First-principles data

We ran r²SCAN on ordered Hf0.5Zr0.5O2 (Pmn21) (-1.5% uniaxial strain along [100]) (remark: without LO-TO splitting) and found that its top zone-centre optical mode is 702 cm-1. When Hf3SnO8 (P-43m) is calculated with PET-OMAD-S (machine-learned potential) (remark: without LO-TO splitting), the top zone-centre optical mode is 710 cm-1. When Sr2GeO4 (strontium orthogermanate) (Ama2) is calculated with r²SCAN (remark: without LO-TO splitting), the top zone-centre optical mode is 748 cm-1. We ran r²SCAN on BaSrNF (R3m) (remark: without LO-TO splitting) and found that its top zone-centre optical mode is 439 cm-1. When wurtzite CdS (P63mc) (-1.5% uniaxial strain along [1-100]) is calculated with LDA (remark: without LO-TO splitting), the top zone-centre optical mode is 314 cm-1. Experiment gives CdS (F-43m) a highest zone-centre phonon of 246 cm⁻¹ (film, 4.1 nm, 100 K, in situ resonant Raman). We ran PBEsol on YGe3 (Cmcm) (+1% uniaxial strain along [010]) (remark: without LO-TO splitting) and found that its top zone-centre optical mode is 247 cm-1. We ran r2SCAN+rVV10 on K2Cd2OSe2 (C2/m) (remark: without LO-TO splitting) and found that its top zone-centre optical mode is 590 cm-1. When MgRh2Se4 (Fd-3m) is calculated with r²SCAN (remark: without LO-TO splitting), the top zone-centre optical mode is 293 cm-1. When ordered SrTe0.25Se0.75 (P2/c) is calculated with r2SCAN+rVV10 (remark: without LO-TO splitting), the top zone-centre optical mode is 167 cm-1. We ran LDA on NbAl2 (P6/mmm) (remark: without LO-TO splitting) and found that its top zone-centre optical mode is 395 cm-1. When ordered Cd0.4Zn0.6S0.4Se0.6 (R3m) (+2% biaxial strain in the (11-20) plane) is calculated with HSE06 (remark: without LO-TO splitting), the top zone-centre optical mode is 311 cm-1. When Zr2PdAg3In2 (P-4m2) is calculated with MACE-MPA-0 (machine-learned potential) (remark: without LO-TO splitting), the top zone-centre optical mode is 178 cm-1. We ran r2SCAN+rVV10 on CsLaSnI6 (P312) (remark: has imaginary modes; without LO-TO splitting) and found that its top zone-centre optical mode is 145 cm-1. When V3OF5 (C2/m) is calculated with r2SCAN+U (remark: without LO-TO splitting), the top zone-centre optical mode is 525 cm-1. We ran SevenNet-0 (machine-learned potential) on MgHfIrIn (F-43m) (remark: without LO-TO splitting) and found that its top zone-centre optical mode is 228 cm-1. We ran BEEF-vdW on TiSeTe (P-3m1) (on the lattice of HfSeTe) (remark: without LO-TO splitting) and found that its top zone-centre optical mode is 235 cm-1. We ran PBEsol on α-tellurium dioxide (-1% biaxial strain in the (110) plane) (remark: without LO-TO splitting) and found that its top zone-centre optical mode is 721 cm-1. In experiments on TeO2 (P41212), the highest zone-centre phonon is 786 cm⁻¹ (at 85 K, by Raman scattering, on a single crystal). We ran HSE06 on CsAu2RhCl6 (R-3) (at 6 GPa) (remark: without LO-TO splitting) and found that its top zone-centre optical mode is 378 cm-1. When TiRhNi2 (I4/mmm) is calculated with PBEsol (remark: without LO-TO splitting), the top zone-centre optical mode is 259 cm-1. We ran PET-OMat-S (machine-learned potential) on ZnAgIn (P4/nmm) (remark: without LO-TO splitting) and found that its top zone-centre optical mode is 165 cm-1. We ran r²SCAN on Nb5Si3 (I4/mcm) (remark: without LO-TO splitting) and found that its top zone-centre optical mode is 413 cm-1. When Ca2MgNAs (P4/mmm) is calculated with r²SCAN (remark: without LO-TO splitting), the top zone-centre optical mode is 554 cm-1. We ran r2SCAN+rVV10 on BaSr2SnSe4 (Imma) (remark: has imaginary modes; without LO-TO splitting) and found that its top zone-centre optical mode is 160 cm-1. When TlYMo2O8 (P-3m1) is calculated with r²SCAN (remark: has imaginary modes; without LO-TO splitting), the top zone-centre optical mode is 969 cm-1.